- MnCrGeO<sub>6</sub> [Pm, monoclinic]: r²SCAN+U shear modulus μ 128 GPa, Young's modulus (Y) 327 GPa
- CsRbSeO<sub>3</sub> [P-3m1, trigonal]: r²SCAN shear modulus μ 11 GPa, Young's modulus (Y) 28 GPa
- HfGeS [I4/mmm]: r²SCAN shear modulus μ 79 GPa, Young's modulus (Y) 197 GPa
- LiGeSiN<sub>3</sub> [Cc, monoclinic]: r²SCAN shear modulus μ 111 GPa, Young's modulus (Y) 268 GPa
- sinoite (disilicon dinitride oxide): r²SCAN+rVV10 shear modulus μ 101 GPa, Young's modulus (Y) 239 GPa; vs experiment: shear modulus = 100 GPa (ceramic, extrapolated to zero porosity, MgO additive, ultrasonic phase comparison), Young's modulus = 216.5 GPa (polycrystal, 100% dense, ultrasonic pulse-echo overlap and resonance)
- V2BeP [Amm2], no spin: r²SCAN shear modulus μ 127 GPa, Young's modulus (Y) 315 GPa
- rhombohedral antimony telluride [R-3m, rhombohedral]: r²SCAN+rVV10 shear modulus μ 20 GPa, Young's modulus (Y) 50 GPa; vs experiment: shear modulus = 18 GPa (polycrystal, 300 K, resonant ultrasound), Young's modulus = 45 GPa (polycrystal, 300 K, resonant ultrasound)